Li₃FeO₄ in Cmmm / r2SCAN+U / volume: 8.1 Å³/atom
NaAlPoTe in I2₁2₁2₁ / HSEsol / formation energy: -0.68 eV/atom
monoclinic indium monoselenide, 2D form, 1 layer / PBE+D3(BJ) / cleavage energy: 0.46 J/m2
TaNbSe₂Te₂ in Cm, 2D form, 2 layers / PBE+D3(BJ) / cleavage energy: 0.65 J/m2
WRuN in R3m / GGA-PBEsol / lowest optical phonon at the zone centre (negative if imaginary): 146.1 cm⁻¹
Ag2Pt2O3 in I41/amd / r²SCAN / formation energy: -0.34 eV/atom
TaTi₂NiSi₄ in Pm / PET-OMat-S (machine-learned potential) / lowest optical phonon at the zone centre (negative if imaginary): 124.0 cm⁻¹
K₃Li in Fm3̄m / GGA-PBEsol / density: 0.925 g/cm³
uranyl selenite in P2₁/m / HSE06+D3 / magnetic moment: 0.00 μB/atom
BaZn₄Ge₄ in I4/m / r²SCAN / calculated band gap: 0.00 eV
K₂TaSbO₆ in Fm3̄m / HSE / calculated least direct gap: 4.48 eV / calculated band gap with spin-orbit coupling: 4.43 eV
GeBi₄Te₇ in P3̄m1, +3% biaxial strain in the (0001) plane / HSE06@PBE (remark: doubtful: the step to a band edge, which was taken from another method's bands, may not hold here) / calculated smallest direct gap: 0.469 eV [experiment: unstrained GeBi4Te7 (P-3m1): band gap 0.21 eV (powder, temperature dependence of resistivity in the intrinsic region)]
Ba₄Sb₂O in Cmcm / r²SCAN / magnetic moment: 0.00 μB/atom
Na₂HgPb in Cmcm / r²SCAN / formation energy: -0.24 eV/atom
cubic perovskite strontium manganite, double counting: following, kelvin: 600 / PBEsol+DMFT at 600 K with no U on the anions / magnetic ions' share of the states at the poorer edge of the gap by DMFT, taken as 0 if there is no gap or a wide band sets it: 50 %
AuAg3In4 in P3m1 / RPBE+D3 / calculated band gap: 0.00 eV